Calculated properties

compound, space group, case, functional, remark, result, experiment
Ti4SiSn, C2/m, -, PET-OMAD-S (machine-learned potential), without LO-TO splitting, maximum zone-center phonon frequency (no LO-TO splitting) 312 1/cm, -
hexagonal Zr5NiSb3, No. 193, -, r2SCAN, -, D_calc 7.86 g/cm³; energy relative to competing phases -38 meV atom⁻¹; cohesive energy 5.32 eV per atom; N(E_F) 0.68 per eV per atom, -
Ca3Fe2O5Br2, I4/mmm, -, r2SCAN+U+rVV10 shifted to the HSE06 gap, -, ordinary refractive index at 589 nm 2.10; refractive index n in the crystallographic c direction at λ = 589 nm 2.06, -
tetragonal MnAl2Te4, No. 121, -, r2SCAN+rVV10, -, per-axis rms displacement of Mn atoms from equilibrium at 298 K 0.129 angstrom; per-axis rms displacement of Al atoms from equilibrium at 298 K 0.117 angstrom; per-axis rms displacement of Te atoms from equilibrium at 298 K 0.116 angstrom, -
trigonal CaI2·6H2O, No. 150, -, r2SCAN + spin-orbit coupling, -, spin-splitting energy ΔE (VB) 4 meV; spin splitting Δ_CB 0.00 meV, -
monoclinic hafnium oxide, No. 14, N–Sr complex (NO–SrHf), HSE06, N_O–Sr_Hf(0) has rearranged away from the named sites; the host may rearrange around N_O–Sr_Hf(0); the host may rearrange around Sr_Hf(0), pairing energy for neutral pair from neutral constituents (positive means attraction) 2.73 eV, -
hexagonal VMoSe2S2, No. 187, -, r2SCAN+rVV10, -, resistivity–mean free path product along the worst axis 646 ×10⁻¹⁶ Ω m²; current spin polarization 47 %, -
Mg3NbN3, Cmcm, -, PBEsol, -, largest normal-mode wavenumber at the simulation cell's Brillouin-zone center 823.3 1/cm, -
orthorhombic ordered Hf0.5Ti0.5O2, No. 18, at T = 300 K, r2SCAN, -, frequency ω at which the normalized cumulative κ_L reaches 50% 63 1/cm; frequency ω at which the normalized cumulative κ_L reaches 90% 208 1/cm, -
rhombohedral ordered MgSe0.75S0.25, No. 160, interstitial Ge (Ge_i), "r2SCAN+rVV10, against HSE06's band edges", -, donor ionisation energy (E_C − E_D) 1.50 eV; acceptor level above the VBM 3.14 eV; energy separation between the deepest defect level and the nearest band edge 1.78 eV, -
In0.125Al0.0625Ga0.8125As/InxGa1−xP (x = 0.625) heterojunction (substrate: GaAs(001)), -, -, HSE06 + spin-orbit coupling, -, electron barrier from In0.125Al0.0625Ga0.8125As into In0.625Ga0.375P 0.118 eV; hole barrier from In0.125Al0.0625Ga0.8125As into In0.625Ga0.375P 0.440 eV; calculated band gap of In0.125Al0.0625Ga0.8125As 1.188 eV; calculated band gap of In0.625Ga0.375P 1.745 eV, -
SrMgF4, Cmcm, electrons, r2SCAN + spin-orbit coupling, -, thermoelectric power (TEP) at 600 K with doping of 1e+18 per cubic centimetre -514 μV K⁻¹; thermoelectric power (TEP) at 600 K with doping of 1e+19 per cubic centimetre -318 μV K⁻¹; thermoelectric power (TEP) at 600 K with doping of 1e+20 per cubic centimetre -139 μV K⁻¹, -
triclinic ZnMnCrTe3, No. 1, -, r2SCAN+rVV10, -, calculated smallest direct gap 0.62 eV, -
rhombohedral Sc4Au3In, No. 166, at 3 GPa, PET-OMat-S (machine-learned potential), -, wavenumber of the lowest-lying optical phonon at the Brillouin zone centre (negative if imaginary) 28.35 1/cm, -
I222 Ag2BaSnS4 (010)/R-3m Ba2PCl (0001) junction, -, -, r2SCAN+rVV10, -, work of separation 0.645 J/m2; d_min (film–substrate) 2.83 angstrom; interface dipole potential step ΔV 0.345 eV, -
tetragonal Nb2NiRuSn2, No. 122, "interstitial H (H_i), defect formation energy minimized over growth conditions", r2SCAN with HSE06 band edges, -, E_form at the VBM (q = +1) 0.48 eV; E_form at the VBM (q = 0) 1.04 eV, -
tetragonal scandium(III) telluride (Sc2Te3), No. 109, -, r2SCAN, -, mean atomic volume 43 A^3/atom, "Sc2Te3 (Fddd): volume 29.41 Å³/atom (298 K, diffraction)"
triclinic Mn(SO4)F, No. 2, -, r2SCAN+U, -, E_above_hull 0.0 meV atom⁻¹; D_calc 3.29 g/cm³, -
Mg16PdAl12, R3m, -, r2SCAN, -, density of electronic states at ε_F 0.34 per eV per atom, -
orthorhombic Ti2RuSi2, No. 71, +1.6% biaxial strain parallel to (001), HSE06, -, mean density of states in a window of roughly ±0.2 eV centred on E_F 0.536 states/eV per atom; strain energy 11.26 meV atom⁻¹; mean in-plane stress σ_∥ (positive = tensile) 7.283 GPa, -
Nb2OsB2, P4/mnc, (212) surface, r2SCAN, -, work function Φ 4.3 eV, -
B-Ta2O5, C2/c, "V on Ta's site, in the growth that favours it most", r2SCAN with HSE06 band edges, further charges may be stable, defect formation energy at mid-gap 1.36 eV, -
P3121 B2O3 (01-11)/I4/mmm Bi2O2Te (112) interface, -, -, r2SCAN+rVV10 with HSE06 band edges, -, hole barrier from B2O3 into Bi2O2Te -5.06 eV, -
Ti8Si2C3N, Cm, -, r2SCAN, -, mean atomic volume 13 A^3/atom, -